Table 2. First ionization potential of some elements
Element	IE (kJ/mol)
tantalum	728
tungsten	759
rhenium	756
osmium	814